{"compound": "Ac₂SeTeF₂", "space_group": "No. 164", "method": "SevenNet-l3i5 (machine-learned potential)", "single-crystal elastic constant C44 [GPa]": 23.90, "Hill-averaged Poisson ratio": 0.287, "speed of sound (longitudinal, polycrystalline) [km/s]": 3.412, "transverse elastic wave velocity in the polycrystal [km/s]": 1.864, "θ_D^el [K]": 211.1}
{"compound": "NbNi₂Ag intermetallic", "space_group": "No. 123", "method": "MACE-MPA-0 (machine-learned potential)", "single-crystal elastic constant C44 [GPa]": 75.69, "Hill-averaged Poisson ratio": 0.339, "speed of sound (longitudinal, polycrystalline) [km/s]": 4.672, "transverse elastic wave velocity in the polycrystal [km/s]": 2.306, "θ_D^el [K]": 315.0}
{"compound": "Sn₃AsTe₂", "space_group": "No. 139", "method": "DFT-PBEsol", "single-crystal elastic constant C44 [GPa]": 9.14, "Hill-averaged Poisson ratio": 0.356}
{"compound": "MoCoAl₅ intermetallic", "space_group": "No. 123", "method": "PET-OMat-S (machine-learned potential)", "single-crystal elastic constant C44 [GPa]": 81.32, "Hill-averaged Poisson ratio": 0.286, "speed of sound (longitudinal, polycrystalline) [km/s]": 6.976, "transverse elastic wave velocity in the polycrystal [km/s]": 3.819, "θ_D^el [K]": 513.5}
{"compound": "YVO₄ (yttrium vanadium oxide)", "space_group": "No. 141", "method": "MACE-MPA-0 (machine-learned potential)", "single-crystal elastic constant C44 [GPa]": 41.51, "Hill-averaged Poisson ratio": 0.340, "speed of sound (longitudinal, polycrystalline) [km/s]": 6.946, "transverse elastic wave velocity in the polycrystal [km/s]": 3.423, "θ_D^el [K]": 475.3, "experimental value": "C44 = 48.2 GPa (zircon, 300 K, ultrasonic); YVO4 (I41/amd): Poisson's ratio = 0.33 (single crystal, Nd-doped)"}
{"compound": "MgHgS2", "space_group": "P3m1", "method": "PET-MAD-S 1.6 (machine-learned potential)", "single-crystal elastic constant C44 [GPa]": 14.22, "Hill-averaged Poisson ratio": 0.368, "speed of sound (longitudinal, polycrystalline) [km/s]": 3.968, "transverse elastic wave velocity in the polycrystal [km/s]": 1.815, "θ_D^el [K]": 209.9}
{"compound": "HfTiNiSi₂ (hafnium titanium nickel silicide)", "space_group": "No. 119", "method": "PET-OMat-S+D3(BJ) (machine-learned potential)", "single-crystal elastic constant C44 [GPa]": 43.06, "Hill-averaged Poisson ratio": 0.373, "speed of sound (longitudinal, polycrystalline) [km/s]": 5.369, "transverse elastic wave velocity in the polycrystal [km/s]": 2.418, "θ_D^el [K]": 331.0}
{"compound": "Li₂CuPS₄", "space_group": "No. 121", "method": "MACE-MPA-0 (machine-learned potential)", "single-crystal elastic constant C44 [GPa]": 14.54, "Hill-averaged Poisson ratio": 0.314, "speed of sound (longitudinal, polycrystalline) [km/s]": 4.921, "transverse elastic wave velocity in the polycrystal [km/s]": 2.561, "θ_D^el [K]": 320.7}
{"compound": "MnNiSn intermetallic", "space_group": "No. 194", "method": "MACE-MPA-0 (machine-learned potential)", "single-crystal elastic constant C44 [GPa]": 32.83, "Hill-averaged Poisson ratio": 0.364, "speed of sound (longitudinal, polycrystalline) [km/s]": 4.271, "transverse elastic wave velocity in the polycrystal [km/s]": 1.977, "θ_D^el [K]": 266.6}
{"compound": "MgY₂ScC (magnesium yttrium scandium carbide)", "space_group": "No. 123", "method": "PET-MAD-S 1.6 (machine-learned potential)", "single-crystal elastic constant C44 [GPa]": 55.76, "Hill-averaged Poisson ratio": 0.217, "speed of sound (longitudinal, polycrystalline) [km/s]": 6.275, "transverse elastic wave velocity in the polycrystal [km/s]": 3.771, "θ_D^el [K]": 438.2}
{"compound": "Hf2Co", "space_group": "I4/mcm", "method": "MACE-MPA-0 (machine-learned potential)", "single-crystal elastic constant C44 [GPa]": 31.25, "Hill-averaged Poisson ratio": 0.376}
{"compound": "GeBi₂Se₄", "space_group": "No. 166", "method": "PET-OMat-S (machine-learned potential)", "single-crystal elastic constant C44 [GPa]": 8.39, "Hill-averaged Poisson ratio": 0.367, "speed of sound (longitudinal, polycrystalline) [km/s]": 2.674, "transverse elastic wave velocity in the polycrystal [km/s]": 1.227, "θ_D^el [K]": 138.2}